{"compound": "Ti8In4BN3", "space_group": "P-3m1", "method": "r2SCAN", "volume-specific absorption cross-section σ_abs/V of a small sphere in H₂O (400–700 nm) [μm²/μm³]": 15, "volume-specific absorption cross-section σ_abs/V of a small sphere in H₂O (700–1350 nm) [μm²/μm³]": 4.6}
{"compound": "Ba6Pd2Zn", "system": "thin (11-20)-oriented layer, approximately 8 Å thick, indexed in the ordered unit cell, with Sr on the outermost Ba sites", "method": "PBEsol", "vacuum work function [eV]": 2.43}
{"compound": "SrSbO2Cl", "space_group": "Cmcm", "system": "600 K", "method": "r2SCAN", "cubic anharmonicity of the forces at classical thermal amplitudes as a percentage of the harmonic term": 22, "100 × τ_4ph⁻¹/τ_total⁻¹ for heat-carrying modes": 15, "percentage of κ_lat carried by phonon coherences": 11}
{"compound": "ordered Mg0.8Zn0.2Se", "space_group": "Cmc21", "method": "r2SCAN+rVV10", "V/N [Å³/atom]": 25.3}
{"compound": "CdUO4", "space_group": "Cmmm", "system": "at 600 K", "method": "r2SCAN", "a-axis lattice thermal conductivity [W m-1 K-1]": 4.4, "LTC along the b-axis [W m-1 K-1]": 2.9, "LTC along the c-axis [W m-1 K-1]": 6.1}
{"compound": "NbRh3", "space_group": "Pm-3m", "method": "HSEsol", "ΔHf [eV per atom]": -0.72}
{"compound": "CsWF7", "space_group": "Pa-3", "method": "r2SCAN", "phonon contribution to the Helmholtz free energy (T = 50 K) [meV/atom]": 53, "phonon contribution to the Helmholtz free energy (T = 100 K) [meV/atom]": 48, "phonon contribution to the Helmholtz free energy (T = 200 K) [meV/atom]": 29, "phonon contribution to the Helmholtz free energy (T = 298 K) [meV/atom]": 2, "phonon contribution to the Helmholtz free energy (T = 600 K) [meV/atom]": -119, "phonon contribution to the Helmholtz free energy (T = 1000 K) [meV/atom]": -336}
{"compound": "Y3Au2CuAl3", "space_group": "P-62m", "method": "HSE06", "remark": "doubtful: it includes the strain energy of another functional's geometry", "ΔHf [eV per atom]": -0.76}
{"compound": "FeVSbO6", "space_group": "P42nm", "system": "600 K", "method": "r2SCAN+U", "lattice thermal conductivity [W m-1 K-1]": 6.6, "phonon thermal conductivity of the isotopically pure crystal [W m-1 K-1]": 6.6, "lattice thermal conductivity including grain-boundary scattering (100 nm grains) [W m-1 K-1]": 5.1, "phonon thermal diffusivity Dph [mm²/s]": 1.9, "heat capacity at constant volume (Cv) [MJ/(m³ K)]": 3.56, "specific-heat-weighted anharmonic phonon linewidth in percent of frequency": 3.6}
{"compound": "InSnTe", "space_group": "R-3m", "method": "r2SCAN", "net magnetic moment μ [μB per atom]": 0.00}
{"compound": "GdIG (Gd3Fe5O12)", "method": "PET-OMat-S (machine-learned potential)", "V/N [Å³/atom]": 12.6, "experiment": "volume = 12.03 Å³/atom (diffraction)"}
{"compound": "Ag2SbO4", "space_group": "P4122", "method": "HSE06", "largest unsigned sphere-projected magnetic moment among silver sites [μ_B]": 0.47, "largest unsigned sphere-projected magnetic moment among oxygen sites [μ_B]": 0.20}
{"compound": "MnIr7", "space_group": "Fm-3m", "method": "r2SCAN with spin–orbit coupling", "Mn orbital moment for magnetization along the c axis [μ_B]": 0.067}
{"compound": "ordered Ba0.25Sr0.5Ca0.25Se", "space_group": "P2/m", "system": "[100] axis strained uniaxially by -3%", "method": "r2SCAN", "E_strain [meV/atom]": 5.472, "uniaxial stress σ (positive in tension) [GPa]": -1.837}
{"compound": "Cu2CrSe4", "space_group": "P-42m", "system": "sheet, 2 layers", "method": "vdW-DF-cx", "conduction band minimum below the vacuum level [eV]": 4.87}
{"compound": "LaY5Al4", "space_group": "P4/mmm", "method": "r2SCAN", "density of states at the Fermi energy [per eV per atom]": 0.52}
{"compound": "Tm6PuO12", "space_group": "R-3", "method": "r2SCAN", "remark": "4f levels left out", "ΔE_hull [meV/atom]": 0.0, "mass per unit volume [g/cm^3]": 9.56, "total magnetic moment without the 4f contribution [μB per formula unit]": 2}
{"compound": "AuAsO4", "space_group": "C2/c", "system": "F_O, 8f site at (0.02, 0.23, 0.07), in equilibrium with the host's decomposition products", "method": "r2SCAN with HSE06 band edges", "formation energy at the VBM for charge state +1 [eV]": -0.37, "formation energy at the VBM for charge state 0 [eV]": 1.55, "formation energy at the VBM for charge state -1 [eV]": 4.31}
{"compound": "C7H13ClN2O", "space_group": "P-1", "method": "r2SCAN+rVV10", "shear modulus G [GPa]": 6.3, "Young modulus [GPa]": 16.4, "negative ratio of transverse to axial strain": 0.30, "mass per unit volume [g/cm^3]": 1.38, "bulk modulus −V(∂P/∂V) [GPa]": 12.4, "universal anisotropic index": 3.0}
{"compound": "Ba3V1.5P0.5O8", "space_group": "R-3m", "system": "disordered solid solution", "method": "HSE06", "energy of the lowest conduction band near the k-point (0.42, 0, 0.93) above the valence-band top [eV]": 5.38, "energy of the lowest conduction band near the k-point (0.26, 0.29, 1.48) above the valence-band top [eV]": 5.54, "energy of the lowest conduction band near the k-point (0.17, 0, 1.47) above the valence-band top [eV]": 5.54}
{"compound": "stannite copper magnesium tin selenide", "method": "r2SCAN", "K/μ": 2.68, "longitudinal acoustic velocity [km s⁻¹]": 4.19, "shear-wave speed cs [km s⁻¹]": 2.09, "average speed of sound [km s⁻¹]": 2.35, "T_Debye [K]": 242, "glass limit of κ_lat [W m-1 K-1]": 0.56}
{"compound": "Fe4Zn3", "system": "(001) film, about 10 Å thick ({100} on the underlying cubic axes), with Hg for the outermost Zn", "method": "r2SCAN", "vacuum work function [eV]": 4.28}
{"compound": "PdCu", "space_group": "R-3m", "method": "r2SCAN", "average interband ε₂ between 800 and 2500 nm": 29}
{"compound": "Bi2VO5", "space_group": "Ama2", "method": "r2SCAN+U with the gap of HSE06, with independent particles", "Im(ñ) of the film at 365 nm": 0.15, "n (film, λ = 365 nm)": 2.48}
{"compound": "LaRuP", "space_group": "P213", "method": "r2SCAN", "unscreened free-electron (Drude) plasma energy [eV]": 2.16, "lowest bulk plasmon energy [eV]": 14.45, "LSPR quality factor −ε′/ε″ (λ = 633 nm)": 0.10, "solar absorptance of an opaque sample [%]": 45, "visible light transmission (VLT) through a 10 nm film [%]": 23, "average interband ε₂ between 800 and 2500 nm": 29}
{"compound": "lithium indium telluride (LiInTe2)", "space_group": "P-3m1", "system": "[11-20] axis strained uniaxially by +0.75%", "method": "r2SCAN", "remark": "without LO-TO splitting", "highest Γ-point phonon frequency [cm-1]": 235}
{"compound": "LiCuH", "space_group": "P4/mmm", "method": "PET-OMat-S (machine-learned potential)", "remark": "doubtful: it relaxed to a cell whose proportions differ from the given one's by over 8%", "minimum optical phonon frequency ω_min at the Γ point (imaginary modes negative) [cm-1]": 170.4}
{"compound": "half-Heusler HfCoBi", "space_group": "F-43m", "method": "r2SCAN shifted to the HSE06 gap", "n∞": 4.13, "ε_inf": 17.1, "real refractive index (589 nm)": 5.56, "photon energy hν at the 1 per micron onset of direct absorption [eV]": 1.94, "theoretical absorption onset relative to the band gap [eV]": 0.72, "photon energy hν at the 10 per micron onset of direct absorption [eV]": 1.97}
{"compound": "DyAgPb", "space_group": "P63mc", "method": "r2SCAN", "compression modulus [GPa]": 72}
{"compound": "brucite (magnesium hydroxide)", "method": "rev-vdW-DF2", "compression modulus [GPa]": 51, "experiment": "bulk modulus = 39.6 GPa (brucite (CdI2-type, trigonal), 300 K, synchrotron powder X-ray diffraction under pressure)"}
{"compound": "ordered BaTe0.75Se0.25", "space_group": "Cmmm", "system": "600 K", "method": "r2SCAN+rVV10", "frequency ω at which the normalized cumulative κL of 100 nm grains reaches 50% [cm-1]": 47, "frequency ω at which the normalized cumulative κL of 100 nm grains reaches 90% [cm-1]": 82}
{"compound": "magnesium ferrite (MgFe2O4)", "space_group": "Imma", "method": "AM05", "net magnetic moment μ [μB per atom]": 0.03, "experiment": "MgFe2O4 (spinel, Fd-3m): saturation moment per atom = 0.157 μB (extrapolated to 0 K)"}